Computed values

crystal	space group	system	theory	remark	mean atomic volume [A^3/atom]	experimental value
NaUI4	C2/m	-	r²SCAN+rVV10	-	41	-
Li2Ag2SeS	Pm	-	vdW-DF-C09	-	19	-
Ni3Pd2Pt6	P-1	-	DFT (r2SCAN)	-	14	-
HfCoRuAl	F-43m	-	DFT (r2SCAN)	-	14	-
SrSi2	P63mc	-	PET-MAD-S 1.6 (machine-learned potential)	-	24	SrSi2 (P4332): volume = 23.04 Å³/atom (diffraction)
Ag2Cu5	I4/mmm	-	EAM (force field)	-	14	-
Zr2Zn2Sn	Cmmm	-	DFT (r2SCAN)	-	19	-
Ni2Pt3Ge	Cmmm	-	DFT (r2SCAN)	-	14	-
MnN	I4/mmm	-	DFT (r2SCAN)	-	9	-
MgZn2O3	P-3m1	-	DFT (r2SCAN)	-	10	-
Na4WSe4S	P212121	-	DFT (r2SCAN)	-	27	-
Tl2Mo7O22	C2/c	-	DFT (r2SCAN)	-	15	-
CaAu2Zn5	Immm	-	SevenNet-l3i5 (machine-learned potential)	-	19	-
NaSr3Be3(BO3)3F4	R3m	-	DFT (r2SCAN)	-	12	volume = 11.38 Å³/atom (93 K, diffraction)
SnNS3	R-3	-	rev-vdW-DF2	-	20	-
TaRu2Al5	I4/mmm	at a pressure of 6 GPa	DFT (r2SCAN)	-	14	-
CsDyBeSe3	P21/m	-	r²SCAN+rVV10	-	29	-
MgTiRh4Zn2	P4/mmm	-	DFT (r2SCAN)	-	14	-
NdBi2O4Cl	P4/mmm	-	DFT (r2SCAN)	-	18	volume = 17.16 Å³/atom (diffraction)
KHg2GaBr4	Fddd	-	r²SCAN+rVV10	-	37	-
Sc9B6N4H4	P3m1	-	DFT (r2SCAN)	-	10	-
Pb4GeSi7	P3m1	at 4 GPa	MACE-MPA-0 (machine-learned potential)	doubtful: it relaxed to a cell whose proportions differ from the given one's by over 8%	25	-
Mg2Sc2Pt3	R-3m	biaxial ε∥ = -3%, (0001) plane	SCAN+rVV10	-	18	-
Al5P3As2	Imm2	-	TPSSh	-	21	-